Benchmark for anti-CdI2-type Ta2C

Volume: calculated: r²SCANh 13.74 Å³/atom; r2SCAN meta-GGA 13.8 Å³/atom; PW91 13.96 Å³/atom; HSE12s 13.7 Å³/atom; MS2 13.6 Å³/atom; HSE06 hybrid DFT 13.74 Å³/atom; DFT-LDA 13.35 Å³/atom; DFT (PBEsol) 13.63 Å³/atom; DFT (PBE) 13.98 Å³/atom; optB88-vdW 13.91 Å³/atom; PET-OMat-S (machine-learned potential) 13.94 Å³/atom; PBE0 13.73 Å³/atom; r²SCAN+SOC 13.78 Å³/atom; r²SCAN0 13.65 Å³/atom | experiment: 13.77 Å³/atom (293 K, diffraction)
Heat capacity at 300 K: calculated: PBEsol, quasi-harmonic to first order, at constant pressure 60 J/(K mol Ta2C); PET-OMAD-S (machine-learned potential) 59.61 J/(K mol Ta2C); DFT (PBEsol) 59.79 J/(K mol Ta2C); r2SCAN meta-GGA 60.3 J/(K mol Ta2C); r²SCAN, quasi-harmonic to first order, at constant pressure, with the electrons' part, if any 60.3 J/(K mol Ta2C); r²SCAN, quasi-harmonic to first order, at constant pressure 60.3 J/(K mol Ta2C) | experiment: 60.95 J/(mol K) (heat capacity, 298.15 K); 14.6 cal/(mol K) (heat capacity); 60.9 J/(mol K) (heat capacity, hexagonal, 298 K)
Entropy at 300 K: calculated: PET-OMAD-S (machine-learned potential) 74.4 J/(K mol Ta2C); DFT (PBEsol) 71.91 J/(K mol Ta2C) | experiment: 81.6 J/(mol K) (standard entropy, α, hexagonal, 298 K)
Thermal expansion at 300 K: calculated: PBEsol, quasi-harmonic to first order 4.2 10⁻⁶/K; PET-OMAD-S (machine-learned potential) 5.275 10⁻⁶/K; r²SCAN, quasi-harmonic to first order 4.4 10⁻⁶/K; r²SCAN, fully quasi-harmonic 4.5 10⁻⁶/K; DFT (PBEsol) 4.143 10⁻⁶/K; r2SCAN meta-GGA 4.4 10⁻⁶/K; PBEsol, fully quasi-harmonic 4.3 10⁻⁶/K | experiment: 7.8 10⁻⁶/K
Lattice constant c: calculated: revTPSS 4.928 Å; HSE06 hybrid DFT 4.927 Å; MS2 4.92 Å; BEEF-vdW 4.962 Å; r2SCAN meta-GGA 4.943 Å; PBE0 4.924 Å; BLYP 4.998 Å; DFT-LDA 4.891 Å; r²SCAN+D4 4.936 Å; DFT (PBE) 4.962 Å; B3LYP 4.957 Å; DFT (PBEsol) 4.923 Å; revPBE+D3 4.91 Å; HSE06+D3 4.88 Å | experiment: 4.941 Å (Mo2C type, pseudohexagonal); 4.939 Å (anti-CdI2 type, neutron powder diffraction); 4.94 Å (CdI2 type (C6))
Superconducting temperature: calculated: anisotropic Eliashberg theory in PBEsol 0 K; Eliashberg theory (on r²SCAN's linear response, with PBEsol's spin-orbit correction), by isotropic Eliashberg theory 0 K; anisotropic Eliashberg theory in r²SCAN 0 K; PBEsol with spin–orbit coupling 0 K; r2SCAN meta-GGA 0 K; isotropic Eliashberg theory in PBEsol 0 K; isotropic Eliashberg theory in r²SCAN 0 K | experiment: 3.26 K; 3.2 K